DFT results

At the LDA level, CuCo3Cr2 (P4/mmm) shows a mean density of states in a window of roughly ±0.2 eV centred on EF of 1.226 states/eV per atom and a maximum local spin moment of 0.016 Bohr magnetons.
At the r²SCAN level, CsCl-type GaNi (111) (terminated by a half-occupied layer of Ni over Ga) shows a surface energy γ of 1.42 J/m2.
At the r²SCAN level, KNpB12 (Fm-3m) shows an EFG tensor eigenvalue Vzz for K of 0.04 ×10²¹ V/m², an EFG tensor eigenvalue Vzz for B of -1.18 ×10²¹ V/m², a (Vxx − Vyy)/Vzz at the B site of 0.34, an abs(CQ) for B of 1.16 MHz and a highest B NQR frequency of 0.591 MHz.
According to r²SCAN, Co3CrTa2 (R-3m) has an interband contribution to ε2 at 0.5 eV of 110, an interband contribution to ε2 at 0.75 eV of 67, an interband contribution to ε2 at 1 eV of 43, an interband contribution to ε2 at 1.25 eV of 36, an interband contribution to ε2 at 1.5 eV of 35 and an interband contribution to ε2 at 2 eV of 31.
At the r2SCAN+rVV10 level, In4S3 (Pnnm) shows a D_calc of 5.20 g/cm³, a ΔE vs. competing phases of 21 meV per atom and a cohesive energy per atom of 3.42 eV per atom.
According to HSE, BiSr6NaPo6Te2 (Fm-3m) has a calculated energy band gap of 1.62 eV.
At the r²SCAN level, MgCo2O4 (P4122) (remark: without scattering by spins) shows an aa component of the lattice thermal conductivity tensor at 300 K (BTE with r2SCAN force constants) of 30.45 W m-1 K-1, a BTE-calculated b-direction phonon thermal conductivity κph at 300 K in r2SCAN of 30.45 W m-1 K-1, a r2SCAN BTE lattice thermal conductivity along c at 300 K of 32.09 W m-1 K-1, a κL (avg., isotopically pure, 300 K, r2SCAN-BTE) of 31.24 W m-1 K-1 and a phonon thermal conductivity κph in the direction where it is highest, from the Boltzmann equation with r2SCAN at 300 K of 32.09 W m-1 K-1.
At the r²SCAN level, Ag2BaGeF8 (P2/m) shows an EFG tensor eigenvalue Vzz for Ag of 11.5 ×10²¹ V/m², a (Vxx − Vyy)/Vzz at the Ag site of 0.23, an EFG tensor eigenvalue Vzz for Ba of -16.5 ×10²¹ V/m², a (Vxx − Vyy)/Vzz at the Ba site of 0.77, an abs(CQ) for Ba of 94.0 MHz and a highest Ba NQR frequency of 51.4 MHz.
According to r²SCAN, SnLaCa2N (P4/mmm) has an intensity reflection coefficient at 450 nm of 39 %, an intensity reflection coefficient at 550 nm of 36 %, an intensity reflection coefficient at 633 nm of 35 % and an intensity reflection coefficient at 650 nm of 35 %.
At the MS-PBEl level, AgPt9Mg2 (P4/mmm) shows a mean density of states in a window of roughly ±0.4 eV centred on EF of 0.746 states/eV per atom.
According to r²SCAN, Bi2SrK7B15O30 (R32) has an abs(CQ) for Bi of 29.3 MHz and a highest Bi NQR frequency of 4.89 MHz.
According to an independent-particle absorption spectrum (r2SCAN, shifted to HSE06's gap), ScYSrTe4 (Pnma) has a calculated blueshift of the optical absorption onset from the electronic band gap of 0.61 eV, a birefringence at a wavelength of 589 nm of 0.371 and an optical constant n at 589 nm of 3.54.
At the r²SCAN level, rock-salt LaN (210) (terminated by LaN over LaN) shows a calculated forbidden gap width at the crystal surface of 0.20 eV.
At the SevenNet-l3i5 (machine-learned potential) level, Ag2Au2CaBa (P-3m1) (pressurized to 4 GPa) (remark: without LO-TO splitting) shows a highest-frequency Γ mode without LO–TO splitting of 173 cm-1.
At the r²SCAN level, BaSr2Ge4 (Immm) shows an intensity reflection coefficient at 450 nm of 45 %, an intensity reflection coefficient at 550 nm of 37 %, an intensity reflection coefficient at 633 nm of 34 % and an intensity reflection coefficient at 650 nm of 33 %.
According to PET-OMAD-S (machine-learned potential), NbBC (P-6m2) (remark: doubtful: the cell and its end members may not have kept one structure) has a mixing enthalpy with respect to P63/mmc NbB2 and P63/mmc NbC2 of -285.6 meV per atom.
At the r2SCAN+U level, CaCoTe2O8 (Cmmm) shows a distance between the nearest tellurium and oxygen atoms of 1.85 angstrom, a distance between the nearest cobalt and oxygen atoms of 2.07 angstrom and a distance between the nearest calcium and oxygen atoms of 2.20 angstrom.
According to r²SCAN, Au4SrP2 (R-3m) has a mean density of states in a window of roughly ±0.2 eV centred on EF of 0.176 states/eV per atom.
At the r2SCAN+U level, Fe4HoBaO7 (P1) shows a VB effective density of states at 300 K of 8.4e+19 cm⁻³, an energy offset ΔE to the next same-spin valence band of 0.27 eV and an energy distance to the opposite-spin VBM of 0.23 eV.
At the r2SCAN+rVV10 level, Bi2S3 (R-3m) shows a max. phonon frequency of 270 cm-1, a ⟨ωph⟩ of 149 cm-1, a Debye temperature from the mean lattice vibrational frequency of 286 K, a largest frequency gap in the phonon band structure of 0 cm-1, a zero-point energy correction of 27.7 meV per atom and a constant-volume specific heat (Cv, 298 K) of 0.230 J g⁻¹ K⁻¹.
At the r²SCAN level, Gd2OSe2 (Pnma) shows a rate of change of the band gap with pressure of -38.2 meV/GPa, a calculated derivative of the band gap with respect to ln V of 2.66 eV, a calculated derivative of the smallest direct gap with respect to ln V of 2.66 eV, a volume scaling exponent of the magnetic moment of 0.01 and a B of 69.7 GPa.
According to r2SCAN+rVV10, Ga2CuAsTe2 (I-4m2) has a formation energy of -0.34 eV per atom.
According to r²SCAN, Pt2Mg4Y (P42/mnm) has an yttrium 4d occupation number per atom of 2.1, a band center ε_4d − EF of occupied Y states of -2.38 eV, a platinum 5d occupation number per atom of 9.4 and a band center ε_5d − EF of occupied Pt states of -3.39 eV.
At the r²SCAN level, Rh2GeAs (Pmn21) shows an arsenic 4s occupation number per atom of 1.6, a band center ε_4s − EF of occupied As states of -12.13 eV, an arsenic 4p occupation number per atom of 3.3 and a band center ε_4p − EF of occupied As states of -4.68 eV.
At the r²SCAN level, SnCu2Tl2Te4 (Ibam) shows a D_calc of 6.99 g/cm³, a ΔE vs. competing phases of 48 meV per atom, a cohesive energy per atom of 2.91 eV per atom and a D(EF) of 0.21 per eV per atom.
Experimentally, SrClF (P4/nmm) has a bulk modulus of 53.7 GPa. At the r2SCAN+rVV10 level, matlockite-type SrClF shows a bulk modulus B of 58 GPa.
At the r2SCAN+rVV10 level, Y5BTe2 (Pbam) shows an yttrium 4d occupation number per atom of 2.1, a band center ε_4d − EF of occupied Y states of -1.83 eV, a boron 2p occupation number per atom of 2.6, a band center ε_2p − EF of occupied B states of -1.38 eV, a tellurium 5s occupation number per atom of 1.6 and a band center ε_5s − EF of occupied Te states of -12.59 eV.
According to r2SCAN+rVV10, ZrRb4S4 (P42/nmc) has a rubidium 4p occupation number per atom of 6.0, an occupied Rb 4p band centre relative to the VBM of -10.09 eV, a zirconium 4d occupation number per atom of 2.8, a sulfur 3p occupation number per atom of 5.0 and an occupied S 3p band centre relative to the VBM of -0.93 eV.
At the OFR2 level, Co3Ni2Pt (P4/mmm) shows a magnetic moment of 1.17 μB per atom.
According to r2SCAN with HSE06 band edges, the point defect F_S in defect-spinel Al2S3 (Wyckoff position 16h (0, 0.01, 0.08), at the chemical potential limit most favourable to the defect) has a formation energy at the VBM for charge state +1 of -0.96 eV, a formation energy at the VBM for charge state 0 of 1.58 eV and a formation energy at the VBM for charge state -1 of 4.79 eV.
At the r²SCAN level, PaYC2 (10-14) (R-3m) (remark: on (10−14), next to C and Pa) shows a dissociative adsorption barrier of gas-phase N2 (r2SCAN) of 0.68 eV.
According to r²SCAN, CeSiO (Cmcm) has a D_calc of 5.67 g/cm³, a ΔE vs. competing phases of 52 meV per atom, a cohesive energy per atom of 6.05 eV per atom and a D(EF) of 0.73 per eV per atom.